r2SCAN run on ScZrPt2 [Amm2, orthorhombic] finished: distance to the convex hull = 21 meV atom⁻¹, cohesive energy of the solid = 6.51 eV atom⁻¹, Fermi-level density of states = 0.59 per eV per atom, γ_band = 5.60 mJ/(mol K²), density ρ = 11.6 g/cm^3, formation energy with SOC = -1.228 eV atom⁻¹
r2SCAN, harmonic, at constant volume run on chalcopyrite MgSiN2 finished: molar heat capacity at constant volume at 298 K (harmonic, r²SCAN) = 60.0 J/(mol K); vs measured: MgSiN2 (Pna21): heat capacity 61.72 J/(mol K) (polycrystal, 300 K, adiabatic calorimetry)
r2SCAN run on Cu3Nb2O8 [P-1, triclinic] finished: lattice vibrational entropy at 50 K = 25 J/(mol K), lattice vibrational entropy at 100 K = 78 J/(mol K), lattice vibrational entropy at 200 K = 186 J/(mol K), lattice vibrational entropy at 298 K = 276 J/(mol K), lattice vibrational entropy at 600 K = 469 J/(mol K), lattice vibrational entropy at 1000 K = 627 J/(mol K)
PBEsol+DMFT run on Ti6O [P-31m, trigonal], -2% [11-20] uniaxial strain finished: Sommerfeld coefficient = 14.644 mJ/(mol K²)
PBEsol+DMFT run on NiFe2Se4 [C2/m], -0.75% biaxial strain in the (001) plane finished: Sommerfeld coefficient = 114.03 mJ/(mol K²)
r2SCAN run on CaYRh2Zn [Imm2, orthorhombic] finished: heat capacity at constant volume (50 K) = 47.5 J/(mol K), heat capacity at constant volume (100 K) = 91.0 J/(mol K), heat capacity at constant volume (200 K) = 114.5 J/(mol K), heat capacity at constant volume (298 K) = 120.0 J/(mol K), heat capacity at constant volume (600 K) = 123.5 J/(mol K), heat capacity at constant volume (1000 K) = 124.5 J/(mol K)
PBEsol+DMFT run on VMnGa [I4mm, tetragonal] finished: Sommerfeld coefficient = 14.487 mJ/(mol K²)
PBEsol+DMFT at 600 K with a fixed double counting run on Ti6N [R-3, rhombohedral], double counting: fixed, bands: pbesol, kelvin: 600 finished: smaller of the magnetic-ion shares of the valence and conduction band edge states in DMFT, taken as 0 when no gap exists or a wide band sets it = 0.00 %, electronic heat capacity coefficient by DMFT = 18.2 mJ/(mol K²)